Crystal, Space group, System, Method, Remark, Result, experiment
SrMoF6, P312, "+1.6% biaxial strain in the (11-20) plane, other dimensions held", AM05, -, calculated E_g 0.00 eV, -
ordered MoS0.5Te1.5, #156, -, MN15, "doubtful: the step to a band edge, which was taken from another method's bands, may not hold here", calculated largest gap near E_F 2.034 eV; calculated energy gap between occupied and unoccupied states 2.034 eV, -
Y3Mg3IrCu2, P-62m, -, r2SCAN meta-GGA, -, copper electric field gradient (V_zz) 0.44 ×10²¹ V/m²; Cu quadrupolar asymmetry parameter η_Q 0.00; magnitude of e²qQ/h at the Cu site 2.36 MHz; highest Cu NQR frequency 1.18 MHz, -
AgNiPd2Sc4, #166, -, r2SCAN meta-GGA, -, bare conduction-electron plasma energy E_p 5.34 eV; unscreened plasma energy (minimum over polarisation directions) 5.15 eV; lowest bulk plasmon energy 11.03 eV; plasmonic figure of merit −ε′/ε″ at 633 nm 0.43; solar absorptance α_s (opaque) 39 %; VLT (10 nm film) 53 %, -
Ra2BaLaPd4, P21/m, -, r2SCAN meta-GGA, -, E_compound − E_competing phases 28 meV/atom; cohesive energy 3.76 eV/atom; total density of states (TDOS) at E_F 0.45 per eV per atom, -
C9H6CrO3, #11, "C-site vacancy (V_C), Wyckoff position 4f (0.11, 0.12, 0.74), chemical potentials set by the host's decomposition products", r²SCAN+rVV10 with HSE06 band edges, further charges may be stable, formation energy in the 0 charge state with the Fermi level at the valence band maximum 0.83 eV, -
Ca4Zn3, R-3m, -, r2SCAN meta-GGA, -, Zn 3d electron count per atom (filled states) 10; occupied Zn 3d band center relative to the Fermi level -7.19 eV, -
N2TaW, #156, -, HISS+SOC, -, calculated E_g 0.00 eV, -
GaIn5P6, #156, -, GGA-PBEsol, -, formation enthalpy -0.21 eV/atom, -
Pd5Sn7, I4mm, -, r2SCAN meta-GGA, -, second-order elastic constant C11 153 GPa; second-order elastic constant C12 79.7 GPa; second-order elastic constant C13 70.7 GPa; second-order elastic constant C33 133 GPa; second-order elastic constant C44 25.8 GPa; second-order elastic constant C66 43.0 GPa, -
AuLi2Sn2, #141, -, r2SCAN meta-GGA, -, second-order elastic constant C11 96.6 GPa; second-order elastic constant C12 27.7 GPa; second-order elastic constant C13 45.2 GPa; second-order elastic constant C33 66.5 GPa; second-order elastic constant C44 35.3 GPa; second-order elastic constant C66 15.5 GPa, -
CuGeLa3S7, #173, Al substitutional on Ge (Al_Ge), r²SCAN with HSE06 band edges, further charges may be stable, E(0/−1) - E_VBM 0.42 eV; E_CBM - E(0/−1) 2.29 eV, -
CsNaPb2Br6, R3, "neutral Na vacancy, 40-atom cell, from the pure elements", GGA-PBEsol, -, formation energy 3.44 eV, -
CdLa2Si, #225, -, MS0, -, N(E) within ~0.2 eV of E_F 0.636 states/eV per atom; average Fermi velocity 3.836 10⁵ m/s, -
ScBiO4, C2/c, -, r2SCAN meta-GGA, -, average Sc-site bond length (8 nearest neighbors) 2.281 Å, -
Ca2O10Si2SnTi, #2, Si-site vacancy (V_Si), r²SCAN with HSE06 band edges, further charges may be stable, E(0/−1) - E_VBM 2.08 eV; E_CBM - E(0/−1) 2.97 eV; E(−1/−3) - E_VBM 2.61 eV; E_CBM - E(−1/−3) 2.44 eV; E(−3/−4) - E_VBM 2.85 eV; E_CBM - E(−3/−4) 2.20 eV, -
o-N4Zr3, -, -, GW (G0W0 from r²SCAN), -, calculated E_g 1.94 eV, band gap = 1.8 eV (optical absorption)
B19 WIr, Pmma, -, PBEsol + SOC, -, ρ_a(300 K) 14 μΩ cm; resistivity ρ_b at T = 300 K 12 μΩ cm; electrical resistivity along the c axis at 300 K 13 μΩ cm, -
ordered Ga0.5Al0.5P, #115, P antisite on the Ga site (P_Ga), r²SCAN with HSE06 band edges, -, unpaired-electron count n_unp at a net charge of +2 0.00; unpaired-electron count n_unp at a net charge of +1 1; unpaired-electron count n_unp at a net charge of 0 0.00; unpaired-electron count n_unp at a net charge of -1 1, -
CoNi5, #65, -, PBEsol+DMFT, -, maximum long-time d-shell magnetic moment in the paramagnetic phase 1.372 Bohr magnetons; maximum instantaneous local moment of a d shell 1.782 Bohr magnetons; quasiparticle mass renormalization 2.684, -
B2BiFeO6, #148, -, r²SCAN+U, -, "rms vibrational amplitude of bismuth in the c direction at 298 K 0.080 Å; u_rms,⊥c(Bi, 298 K) 0.077 Å; rms vibrational amplitude of iron in the c direction at 298 K 0.073 Å; u_rms,⊥c(Fe, 298 K) 0.065 Å; rms vibrational amplitude of boron in the c direction at 298 K 0.083 Å; u_rms,⊥c(B, 298 K) 0.069 Å", -
Br3GeH3S, #7, -, HSE06 hybrid DFT, -, calculated E_g 1.90 eV, -
In2SeTe2, #9, -, r²SCAN+rVV10, -, bulk modulus 24 GPa, -
A15 Mo3Os, Pm-3n, -, r2SCAN meta-GGA, -, intraband plasma frequency Ω_p 5.2 eV; ⟨v_F²⟩^(1/2) 0.42 ×10⁶ m/s; logarithmic moment ω_ln of the Eliashberg function 14 meV; ħω̄_2 16 meV; EPC constant λ × second moment of the phonon energy ⟨ω²⟩ 400 meV²; phonon energy at which the cumulative electron-phonon coupling λ(ω) reaches half its total 13 meV, -